Compound & Symmetry & System & Functional & Remark & Result & expt. \\
\hline
triclinic Mn2FeAlO6 & #1 & - & r²SCAN+U & - & effective density of states for holes at T = 300 K 1.3e+20 per cm³; splitting between the top valence band and the next same-spin band 0.48 eV; ΔE to VB top of opposite spin 1.44 eV & - \\
NaNbO3 & R3c & - & PBEsol & - & ρ 4.56 g/cc; energy above the convex hull of competing phases -45 meV atom⁻¹ & NaNbO3 (lueshite, Pbcm): density 4.44 g/cm³ \\
triclinic KGeH2F8 & #2 & - & r2SCAN & - & volume per atom 13.3 Å^3/atom & - \\
tetragonal CuHg2BSe4 & #82 & - & r²SCAN + SOC & The undoped crystal's own electrons and holes change the coefficient by 10 μV/K or more up to 10¹⁹ per cm³ at 300 K, up to 10²⁰ at 600 K and up to 10²⁰ at 900 K, and the second set's often at heavier doping and lower temperature too. Those values, of which some even have their sign reversed, hang on the gap, and on giving electrons and holes the same relaxation time. r2SCAN usually makes a gap too narrow & undoped electrical conductivity over relaxation time at 300 K 0.38 ×10¹⁸ per Ω m s; undoped electrical conductivity over relaxation time at 600 K 1.2 ×10¹⁸ per Ω m s; undoped electrical conductivity over relaxation time at 900 K 2.7 ×10¹⁸ per Ω m s & - \\
Mg6RhBi2 & Immm & - & r²SCAN+rVV10 & - & average interband ε₂ between 800 and 2500 nm 17 & - \\
orthorhombic In3PS3 & #31 & T = 300 K & r²SCAN+rVV10 & - & a-axis κ_ph within one 100 nm crystallite 4.5 W m⁻¹ K⁻¹; b-axis lattice thermal conductivity of a single 100 nm grain 1.1 W m⁻¹ K⁻¹; intragranular κ_lat along the c axis (grain size 100 nm) 1.7 W m⁻¹ K⁻¹ & - \\
amorphous Ge32S48Te20 & - & - & r²SCAN+rVV10 & a learned potential made the glass & specific heat capacity in the harmonic approximation at 500 K 0.375 J g⁻¹ K⁻¹; specific heat capacity in the harmonic approximation at 600 K 0.379 J g⁻¹ K⁻¹ & - \\
monolayer GaTe on a RuAl (110) electrode & - & - & r²SCAN+rVV10 & - & unrelaxed separation energy per unit area 1.41 J/m²; height of the monolayer above the substrate surface 2.54 Å; work function Φ of the contact 4.88 eV; change in vacuum level upon adsorption of the 2D material -0.538 eV & - \\
amorphous Ge–P–Se (25 at.% Ge, 6 at.% P and 69 at.% Se) & - & - & r²SCAN with HSE06's shift & a learned potential made the glass; this method failed a lab check: Tauc gap, between like materials & calculated Tauc gap 1.680 eV & - \\
monoclinic Sb3O4Cl & #13 & - & r2SCAN & - & band gap pressure coefficient -71.8 meV/GPa; calculated volumetric deformation potential of the energy gap 2.70 eV; calculated logarithmic volume derivative of the minimum direct bandgap 2.21 eV; bulk modulus under hydrostatic loading 37.6 GPa & - \\
monoclinic C6H8CdN10O4(11-1) surface & #15 & top layer H (out of NH), then H (out of CH), N (out of ON), Cd, O (out of ON), C (out of CH), CO, N (out of NH) and NH2 & r²SCAN+rVV10 & - & outward shift δz of outer H atoms with respect to mid-slab -1.86 Å & - \\
orthorhombic ordered Mg0.25Zn0.75S0.25Te0.75 & #38 & +1% strain applied along the [100] axis & r2SCAN & - & directional harmonic mean hole mass ⟨1/m_h*⟩⁻¹ 0.351 m₀; strain energy per atom 0.436 meV atom⁻¹; tension-positive uniaxial stress 0.551 GPa & - \\
Ca2NbN3 & C2/c & holes & HSE06 + SOC & - & Seebeck coefficient S at T = 300 K and doping concentration 1e+18 cm⁻³ 449 μV/K; Seebeck coefficient S at T = 300 K and doping concentration 1e+19 cm⁻³ 256 μV/K; Seebeck coefficient S at T = 300 K and doping concentration 1e+20 cm⁻³ 96 μV/K; Seebeck coefficient S at T = 300 K and doping concentration 1e+21 cm⁻³ 24 μV/K & - \\
tetragonal K2MoOF5 & #107 & - & BEEF-vdW & - & lowest Γ-point phonon frequency excluding acoustic modes (imaginary reported as negative) -49.35 cm^-1 & - \\
orthorhombic LaCuZr2N4 & #63 & - & r2SCAN & - & VB1–VB2 splitting 0.00 eV & - \\
rhombohedral Th2BeSi & #160 & - & r2SCAN & - & volume per atom 24.1 Å^3/atom & - \\
hexagonal SrY2Ga6 & #191 & - & r2SCAN & - & electric field gradient V_zz at Sr 0.97 ×10²¹ V/m²; η_Q(Sr) 0.00; magnitude of the Sr quadrupole coupling constant 7.17 MHz; highest Sr NQR frequency 1.20 MHz; electric field gradient V_zz at Y 1.58 ×10²¹ V/m²; η_Q(Y) 0.00 & - \\
Co5Ga6 & Immm & (001) surface, ending in Co over CoGa2 & r2SCAN & - & specific surface energy 1.47 J/m² & - \\
cubic Y3ZnN & #221 & - & r2SCAN & - & ħω_p (intraband, unscreened) 1.72 eV; lowest plasmon frequency 8.55 eV; fraction of incident sunlight absorbed by an opaque specimen 55 %; T_vis of a 10 nm film 21 %; average interband ε₂ between 800 and 2500 nm 16 & - \\
tetragonal AgAlSiS4 & #82 & - & r2SCAN & - & phonon cutoff frequency 560 cm^-1; highest long-wavelength LO phonon frequency ω_LO 560 cm^-1; arithmetic mean of the phonon frequencies 262 cm^-1; Debye temperature from the mean phonon frequency 504 K; maximum phonon gap width Δω_max 26 cm^-1; ZPVE 48.8 meV atom⁻¹ & - \\
amorphous Ni–Hf–Co–N (65 at.% Ni, 16 at.% Hf, 9 at.% Co and 10 at.% N) & - & - & r2SCAN & a learned potential made the glass & mass density 10.3 g/cc & - \\
Ba7Fe5Ge2O20 & R-3m & - & r²SCAN+U & - & 5d-projected local density of states at the Fermi level per eV per barium atom 0.004; 3d-projected local density of states at the Fermi level per eV per iron atom 0.094; 4s-projected local density of states at the Fermi level per eV per germanium atom 0.001; 4p-projected local density of states at the Fermi level per eV per germanium atom 0.002; 2p-projected local density of states at the Fermi level per eV per oxygen atom 0.077 & - \\
orthorhombic TiNiP(001) surface & #62 & top layer Ni, then P & r2SCAN & - & outward shift δz of outer Ni atoms with respect to mid-slab -0.20 Å & - \\
orthorhombic Sc8Fe2Ag & #44 & - & r2SCAN & - & formation energy per atom -0.02 eV/atom & - \\
tetragonal Hf3Cu & #123 & - & r2SCAN & - & DOS at E_F with SOC 0.68 per eV per atom; atomization energy per atom with SOC 5.57 eV/atom & - \\
orthorhombic SrCaAuSi3 & #69 & - & r2SCAN & metallic, and in good metals electrons carry most of the heat & bulk/shear modulus ratio 1.40; longitudinal elastic wave velocity (v_l) 5.32 km/s; S-wave velocity V_S 3.22 km/s; Debye-averaged speed of sound 3.56 km/s; Debye temperature 376 K; glass limit of κ_lat 0.82 W m⁻¹ K⁻¹ & - \\
trigonal KCuTcCl6 & #163 & - & r²SCAN+rVV10 & - & effective mass of conduction electrons within the a–b plane 4.7 m₀ & - \\
monoclinic PbCr4S8 & #12 & - & r2SCAN & - & volume magnetization μ_0M 0.42 T; spin polarization ratio at the Fermi level 96 % & - \\
monoclinic Y3Pd7P4 & #12 & - & r2SCAN & - & interband ε_2 at 0.5 eV 45; interband ε_2 at 0.75 eV 29; interband ε_2 at 1 eV 24; interband ε_2 at 1.25 eV 21; interband ε_2 at 1.5 eV 17; interband ε_2 at 2 eV 14 & - \\
LaMoO4 & Cmcm & - & HSE06 & - & optical permittivity ε_opt 4.19; refractive index 2.05; birefringence 0.189; sub-gap reflectivity R 0.118; electronic part of the polarisability (α_el) 11.3 Å³ per formula unit & - \\
trigonal Ba2MgAu & #156 & - & PBEsol & - & average DOS within approximately ±0.2 eV of the Fermi level 1.109 states/eV per atom; G_H 6.38 GPa; Young's modulus (Voigt–Reuss–Hill average) 16.62 GPa; second-order elastic constant C11 24.90 GPa; second-order elastic constant C12 10.64 GPa; second-order elastic constant C13 7.64 GPa & - \\
D022 VAl3 & - & - & BLYP & - & formation energy per atom -0.28 eV/atom & formation enthalpy -111 kJ/mol (at 298 K, by calorimetry) \\